1. double perovskite Ba2CoWO6: DFT-PBEsol calculated density 7.895 g/cm^3, mean distance to the closest neighbouring atom 2.131 Å, cell parameter a 8.021 Å, mean distance d_avg of the 6 nearest atoms from the Co site 2.073 Å [experimental value: a = 8.103 Å (diffraction)]
2. tetragonal SrRu2SiBi2 (P4mm, no. 99): DFT (r2SCAN) calculated density 8.12 g/cm^3, E_compound − E_competing phases 312 meV/atom, cohesive energy E_c 4.20 eV atom⁻¹, DOS at the Fermi level 0.53 per eV per atom
3. monoclinic NbAsO4 (P21/c, no. 14): r2SCAN+rVV10 calculated density 4.82 g/cm^3, E_compound − E_competing phases -2 meV/atom, cohesive energy E_c 5.79 eV atom⁻¹
4. tetragonal Sc2PdZn (P4/mmm, no. 123): DFT (r2SCAN) calculated density 5.986 g/cm^3, mean distance to the closest neighbouring atom 2.860 Å, avg. distance from Pd to its 8 NNs 2.853 Å
5. amorphous Ge–Te (36 at.% Ge and 64 at.% Te): r2SCAN+rVV10 (remark: a learned potential made the glass) mass density (ρ) 5.40 g/cm^3
6. rhombohedral MgLa2FeS6 (R-3, no. 148): DFT-PBEsol calculated density 4.659 g/cm^3, mean distance to the closest neighbouring atom 2.408 Å, cell parameter a 6.825 Å, lattice parameter c 14.59 Å, mean distance d_avg of the 2 nearest atoms from the S site 2.389 Å
7. amorphous Y57Si29Al14 oxide: r2SCAN+rVV10 (remark: a learned potential made the glass) mass density (ρ) 4.205 g/cm^3, E 105.209 GPa, mean cationic coordination number ⟨CN⟩ 5.456, mean bond length 2.109 Å, energy of formation -3.534 eV atom⁻¹
8. Ba2Au3ZnSb4 (P-4m2): r2SCAN+rVV10 calculated density 8.95 g/cm^3
9. tetragonal Ti3Cu2ZnAl6 (P4/mmm, no. 123): r2SCAN+rVV10 calculated density 4.74 g/cm^3, E_compound − E_competing phases -6 meV/atom, cohesive energy E_c 4.35 eV atom⁻¹, DOS at the Fermi level 0.41 per eV per atom
10. amorphous AlYSiOx (Al:Y:Si = 69:25:6): r2SCAN+rVV10 (remark: a learned potential made the glass) mass density (ρ) 3.726 g/cm^3, E 132.452 GPa, mean cationic coordination number ⟨CN⟩ 4.996, mean bond length 1.968 Å, energy of formation -3.381 eV atom⁻¹
11. Ti2HgN (Cmcm): DFT (r2SCAN) calculated density 9.14 g/cm^3, E_compound − E_competing phases 51 meV/atom, cohesive energy E_c 4.74 eV atom⁻¹, DOS at the Fermi level 0.78 per eV per atom
12. tetragonal Sc2AuO2 (I4/mmm, no. 139): DFT (r2SCAN) calculated density 7.227 g/cm^3, mean distance to the closest neighbouring atom 2.283 Å, cell parameter a 3.640 Å, lattice parameter c 11.06 Å, mean distance d_avg of the 4 nearest atoms from the Sc site 2.073 Å
13. orthorhombic Ba3B19O7 (Pmn21, no. 31): DFT (r2SCAN) calculated density 4.17 g/cm^3, E_compound − E_competing phases 44 meV/atom, cohesive energy E_c 6.33 eV atom⁻¹
14. SrPdAs (I41md): DFT (r2SCAN) calculated density 6.363 g/cm^3, mean distance to the closest neighbouring atom 2.759 Å, avg. distance from Pd to its 3 NNs 2.500 Å
15. orthorhombic Ag3PSe4 (Pmn21, no. 31): r2SCAN+rVV10 calculated density 5.86 g/cm^3, E_compound − E_competing phases 15 meV/atom, cohesive energy E_c 3.12 eV atom⁻¹
16. orthorhombic La2Ni2Se5 (Pnma, no. 62): r2SCAN+rVV10 calculated density 6.66 g/cm^3, E_compound − E_competing phases 61 meV/atom, cohesive energy E_c 4.94 eV atom⁻¹, DOS at the Fermi level 0.11 per eV per atom
17. orthorhombic KBeAlAsP (Imm2, no. 44): r2SCAN+rVV10 calculated density 2.90 g/cm^3, E_compound − E_competing phases -7 meV/atom, cohesive energy E_c 3.66 eV atom⁻¹
18. PtSn4 (Ccce), -0.5% uniaxial strain along [100]: DFT (r2SCAN) calculated density 9.327 g/cm^3, mean distance to the closest neighbouring atom 2.797 Å, shortest Pt nearest-neighbour distance 2.797 Å, maximum first-shell Pt–neighbour separation r_max 2.814 Å, mean lateral strain ε_lat 0.125 %
19. Ti3CO (C2/c): DFT (r2SCAN) calculated density 4.89 g/cm^3, E_compound − E_competing phases 70 meV/atom, cohesive energy E_c 6.47 eV atom⁻¹, DOS at the Fermi level 0.59 per eV per atom
20. Pd2SnBi2 (Cmc21): r2SCAN+rVV10 calculated density 11.00 g/cm^3, E_compound − E_competing phases 22 meV/atom, cohesive energy E_c 3.81 eV atom⁻¹, DOS at the Fermi level 0.49 per eV per atom
21. hexagonal NaBeSb (P63/mmc, no. 194): DFT (r2SCAN) calculated density 3.683 g/cm^3, mean distance to the closest neighbouring atom 2.711 Å, cell parameter a 4.153 Å, lattice parameter c 9.283 Å, avg. distance from Sb to its 3 NNs 2.398 Å [experimental value: density 3.71 g/cm³ (Ni2In type, directly measured density), a = 4.144, c = 9.32 Å (diffraction)]
22. In2Bi2S5 (P-3m1): r2SCAN+D3(BJ) calculated density 6.138 g/cm^3, mean distance to the closest neighbouring atom 2.755 Å, cell parameter a 4.013 Å, lattice parameter c 15.67 Å, avg. 1NN shell distance (S site) 2.828 Å
23. SrZnOTe (P63mc): DFT (r2SCAN) calculated density 5.24 g/cm^3, E_compound − E_competing phases 7 meV/atom, cohesive energy E_c 3.91 eV atom⁻¹
24. cubic SrIrP (P213, no. 198): r2SCAN+rVV10 calculated density 8.18 g/cm^3, E_compound − E_competing phases -140 meV/atom, cohesive energy E_c 5.45 eV atom⁻¹, DOS at the Fermi level 0.21 per eV per atom
25. NbV2MoTe8 (Pmm2): r2SCAN+rVV10 calculated density 6.92 g/cm^3
26. monoclinic RbMgAlP2 (P2/c, no. 13): DFT (r2SCAN) calculated density 2.68 g/cm^3, E_compound − E_competing phases -34 meV/atom, cohesive energy E_c 3.37 eV atom⁻¹
27. orthorhombic Sc2TiO5 (Cmc21, no. 36): DFT (r2SCAN) calculated density 3.62 g/cm^3, cohesive energy E_c 7.03 eV atom⁻¹
28. amorphous Ga–Ge–As–Se–S (10 at.% Ga, 6 at.% Ge, 27 at.% As, 24.5 at.% Se and 32.5 at.% S): a learned potential mass density (ρ) 3.729 g/cm^3, number density of atoms 36.620 atoms/nm³, mean coordination number ⟨r⟩ 2.652
29. tetragonal FeRh2Zn (P4/mmm, no. 123): DFT (r2SCAN) calculated density 10.20 g/cm^3, E_compound − E_competing phases -15 meV/atom, cohesive energy E_c 4.65 eV atom⁻¹, DOS at the Fermi level 0.22 per eV per atom
30. SbSe3 (C2): r2SCAN+rVV10 calculated density 5.69 g/cm^3, E_compound − E_competing phases 76 meV/atom, cohesive energy E_c 2.83 eV atom⁻¹
31. Be3PdTe4 (P-4m2): r2SCAN+rVV10 calculated density 5.72 g/cm^3, E_compound − E_competing phases 48 meV/atom, cohesive energy E_c 3.66 eV atom⁻¹
32. monoclinic PbTi2SnW2O12 (C2, no. 5): DFT (r2SCAN) calculated density 7.34 g/cm^3